Simulation summary

Mo3AlC2 [P63/mmc] | AM05 | density of states N(E) averaged over approximately E_F ± 0.4 eV: 0.730 states/eV per atom
Te2 W1 [#160] | HSE06+D3, of the electrons alone, at long wavelengths | n_max − n_min: 0.932 | real part of the refractive index: 3.900
B1 CaS, -1.2% axial strain in the [001] direction | DFT-PBE | hole effective mass (harmonic mean over directions): 0.492 m_0 | strain energy: 1.361 meV/atom | applied uniaxial stress (σ > 0 for tension): -1.573 GPa
Be3OF4 [Amm2], pH: 7 | a Pourbaix diagram (r²SCAN, with tabulated energies of ions and oxides) | Pourbaix decomposition energy at pH 7 and 1.23 V: 0.23 eV per atom | atomic fraction lost to dissolution or gas evolution at pH 7 and 1.23 V (excluding O and H): 57 % | Pilling–Bedworth ratio for the O-containing solids formed at pH 7 and 1.23 V: 0.6
Cu2 Re1 Sc1 Zr2 [#164] | DFT-r2SCAN | theoretical density: 8.59 g/cm3 | cohesive energy per atom: 5.35 eV per atom | electronic DOS g(E_F): 0.76 per eV per atom
Ca3Pd2H7 [I4/mmm] | DFT-PBEsol | theoretical density: 4.18 g/cm3 | electronic DOS g(E_F): 0.10 per eV per atom
TiNb3C4 [Pm-3m] | DFT-PBEsol | compression modulus: 311 GPa
I1 Li1 [#63] | DFT-r2SCAN (remark: doubtful) | atomic volume: 31.0 Å3/atom; vs experimental value: I1 Li1 (Fm-3m): volume = 27.00 Å³/atom (diffraction)